[HSE06] Ni12AlSb3 [P4/mmm]: heat of formation = -0.2 eV atom⁻¹
[r²SCAN] ScWFe [Imma]: C44 = 69.6 GPa, C55 = 69.3 GPa, C66 = 60.7 GPa
[r²SCAN+rVV10 shifted to the HSE06 gap] K2PuTiTe4 [P2/m]: n at 589 nm along the indicatrix axis 8° from the crystallographic c axis = 2.60, refractive index at 589 nm nearly parallel to a* = 2.94, refractive index n_b at 589 nm = 3.02
[dielectric-dependent PBE0] a-SiO1.71N0.19/GaSb insulator-semiconductor interface (remark: a learned potential made the glass; this method failed its lab check): computed band-gap energy of the gate insulator = 8.546 eV
[AM05] A15 Nb3Sn [Pm-3n], As substituting for Nb, 1 in 24 (remark: doubtful: it includes the strain energy of another functional's geometry): energy of substitution = 0.0 eV
[SevenNet-l3i5 (machine-learned potential)] La2Y3Ta2O12 [C2/m]: transverse acoustic velocity v_T in polycrystalline form = 2.949 km s⁻¹, θ_D from elastic constants = 402.9 K
[r²SCAN] Rb2Zr3OF12 [R-3m]: shortest Zr–F bond length = 1.99 Å, shortest Zr–O bond length = 2.07 Å, shortest Rb–F bond length = 2.72 Å
[r²SCAN with HSE06 band edges] Ba2GaNbO6 [Fm-3m], Vac_Ba center: charge-state transition level (−/2−) referenced to the VBM = 0.79 eV, charge-state transition level (−/2−) under the CBM = 4.02 eV
[r²SCAN] CaMg5Sn6 [C2/m]: reflectance dip wavelength = 560 nm, minimum reflectance of the dip = 63 %
[r²SCAN+rVV10] Ag3TeS4 [I-42m]: density of states at the Fermi level with spin-orbit coupling = 0.42 per eV per atom
[r²SCAN] Eu5O4(SeO3)2Br3 [C2/m] (remark: One compound that might be among its lowest competing phases, Eu2O2(SeO3) (structure by analogy, space group Aem2, with 32 atoms in its primitive cell), went uncalculated, so the energy above the hull may be too low): E_hull = 0.0 meV atom⁻¹
[LDA (VWN)] 1T-manganese dioxide [P-3m1]: maximum spin magnetic moment on a single atom = 2.650 μB [measured: MnO2 (rutile, P42/mnm): ordered moment = 2.34 μB (for Mn, neutron scattering)]
[full matrix elements in PBEsol, on HSE06's bands] CdAlAsSe [R3m], carriers: electrons: μ_n computed using full matrix elements = 1300 cm²/(V s)
[HSE06] Cu2Sb-type manganese aluminum germanide, ε_[001] = +2%, uniaxial (remark: doubtful; without LO-TO splitting): top zone-centre optical mode = 307 cm^-1
[r²SCAN] MgMnPt4Au2N2 [I4/mmm], at the lattice parameters of MgMnNi4Au2N2 (remark: without LO-TO splitting): top zone-centre optical mode = 929 cm^-1
[r²SCAN+rVV10] YSb3S6 [P21/m]: electron effective mass along b = 0.35 mₑ, electron mass 7° off the c-axis = 0.55 mₑ, conduction-band effective mass 7° off the bc-plane normal = 2.7 mₑ
[HSE06 with r²SCAN's spin-orbit shift] HfSSe on arsenene: computed bandgap of arsenene = 2.117 eV, computed bandgap of HfSSe = 1.411 eV
[r²SCAN] MgSnIn4Se8 [R3m], Vac_In^{×} center (6-fold site), 28-atom supercell, referenced to the pure elements: formation energy E_f = 1.6 eV
[r²SCAN+D3(BJ)] Mo3ReS6Te2 [Imm2], biaxial ε_∥ = +1.5%, (010) plane: atomic volume = 20 Å3/atom
[r²SCAN] Ti2Ni2CuAl5 [P4/mbm]: unscreened free-carrier plasma energy ħω_p = 2.66 eV, minimum principal-axis bare plasma energy ħω_p,min = 2.59 eV, energy of the lowest-lying plasmon = 16.77 eV, negative of the ratio of the real to the imaginary part of the permittivity at 633 nm = 0.25, total solar absorptance of an opaque surface = 41 %, visible light transmission (VLT) through a 10 nm film = 25 %
[r²SCAN+rVV10] C13H9ClN4OS [P-1]: shortest C–H bond length = 1.08 Å, shortest C–N bond length = 1.30 Å, shortest C–O bond length = 1.36 Å, distance between nearest carbon atoms = 1.38 Å, shortest C–S bond length = 1.72 Å, shortest C–Cl bond length = 1.75 Å
[r²SCAN] Na2SnGeCl6 [R3]: lowest zone-center optical phonon frequency (negative if imaginary) = 41.93 cm^-1, average electronic part of the relative permittivity = 2.821, polarization-averaged long-wavelength refractive index = 1.680
[r²SCAN with HSE06's shift] a-Ga–Se (17 at.% Ga and 83 at.% Se) (remark: a learned potential made the glass): refractive index n at λ = 1550 nm = 2.643
[r²SCAN+rVV10 with HSE06 band edges] RbPaS3 [Pm-3m], H_i center: charge-state transition level (+/0) referenced to the VBM = 1.61 eV, charge-state transition level (+/0) under the CBM = 0.51 eV, charge-state transition level (0/−) referenced to the VBM = 1.64 eV, charge-state transition level (0/−) under the CBM = 0.49 eV